Within BEEF-vdW, Pt₇GeSi₆ (space group P4/mmm, tetragonal) (lattice parameters set to Co₇GeSi₆ values) is found to have a computed band gap of 0.00 eV.
Within PET-OMat-S (machine-learned potential), CaMgZn₂Al (space group I4̄m2, tetragonal) (biaxial ε∥ = +0.75%, (001) plane) is found to have an energy relative to the unstrained cell of 0.407 meV/atom and a mean in-plane stress, positive in tension of 0.406 GPa.
Within r2SCAN meta-GGA, Al substituting for Ga (5-fold site) in SrIn4Ga3 (space group P4/mmm) (1 in 12) is found to have a lattice constant a of 4.954 Å, a lattice constant c of 8.179 Å, a mean distance from the doped site to its nearest neighbour of 2.504 Å and a change in volume per atom of 0.153 %.
ordered YPd₂In₀.₅Al₀.₅ (space group P3̄m1, trigonal) was studied in r2SCAN meta-GGA, where its elastic constant (C11) equals 168 GPa, its elastic constant (C12) equals 99.4 GPa, its elastic constant (C13) equals 81.7 GPa, its elastic constant (C33) equals 146 GPa, its elastic constant (C44) equals 36.2 GPa and its elastic constant (C14) equals 5.3 GPa.
Ca₂RhZn₃Ge₄ (space group P4̄m2, tetragonal) was studied in r2SCAN meta-GGA, where its volume equals 18.7 Å³ per atom.
Within r2SCAN meta-GGA, a small hole polaron in CaSc₂TiO₆ (space group R3, rhombohedral) is found to have a trapping energy of 0.67 eV, a level above valence band of 1.94 eV and a distortion energy of 1.27 eV.
Within HSEsol, CuInTe₂ (space group I4̄2d, tetragonal) is found to have a computed band gap of 1.05 eV. As measured, CuInTe2 (I-42d) has a band gap of 0.95 eV.
Within DFT-LDA, Ca₂IrH₅ (space group I4mm, tetragonal) (remark: without LO-TO splitting) is found to have a highest zone-center phonon of 2000 cm⁻¹.
Sc₃Rh₄Cu (space group P4/mmm, tetragonal) was studied in r2SCAN meta-GGA, where its bulk modulus equals 158 GPa.
Dy3Ni13B2 (space group P6/mmm) was studied in r2SCAN meta-GGA, where its volume equals 12.4 Å³ per atom.
PbSi₄C (space group Imm2, orthorhombic) was studied in DFT (PBEsol), where its density of states within about 0.2 eV of the Fermi level equals 0.288 states/eV per atom.
Within r2SCAN+rVV10, orthorhombic LaGaO3 (space group Pnma) is found to have a volume of 11.7 Å³ per atom. In the lab, it shows a volume of 11.78 Å³/atom (diffraction).
Within DFT-LDA, CaSn₂Te₃ (space group P3̄m1, trigonal) (under biaxial strain of +2% in the (0001) plane, other dimensions fixed) is found to have an electron effective mass of 0.15 electron masses.
MgAlO(PO₄) (space group P2₁/c, monoclinic) (T = 300 K) was studied in r2SCAN meta-GGA, where its frequency below which heat is carried in 100 nm grains (50%) equals 93 cm-1 and its frequency below which heat is carried in 100 nm grains (90%) equals 253 cm-1.
Within r2SCAN meta-GGA, Nb₄Cu₃ (space group P6/mmm, hexagonal) is found to have a bulk modulus of 180 GPa.
FrPd2Cl8 (space group P2/m) was studied in r2SCAN+rVV10, where its computed band gap with spin-orbit coupling equals 0.00 eV.